Simulation summary

Crystal  Symmetry  Case  Theory  Calculated energy band gap [eV]  experiment
ordered Cs2.5Rb0.5Bi  P-6m2  -  HSE06  0.3  -
C2H3N3S  P2_1/c  -  HSE06  4.5  -
NiAs-type magnesium telluride  -  (0001) plane strained biaxially by +1%  GW (G0W0 from r²SCAN)  1.8  unstrained MgTe (phase not stated): band gap 3.5 eV (approximate)
Sr2Ca2Be3(SO4)F12  P-4m2  -  HSE06  8.4  -
ordered Si0.5Sn0.5  I2_13  -  PBEsol  0.0  -
Hg2SnSe4  I-4  -  HSE06  1.0  -
Na2NpPuCl8  P2/m  -  HSE06  2.7  -
bismuth selenide iodide  P6_3mc  -  DD-RSH-CAM  2.3  BiSeI (Pnma): band gap 1.3 eV (experimental value quoted from Springer Materials)
TlSiS3  P-31m  -  LDA  0.2  -
Ba2Ni2In  R-3m  under 2 GPa pressure  HSE06  0.0  -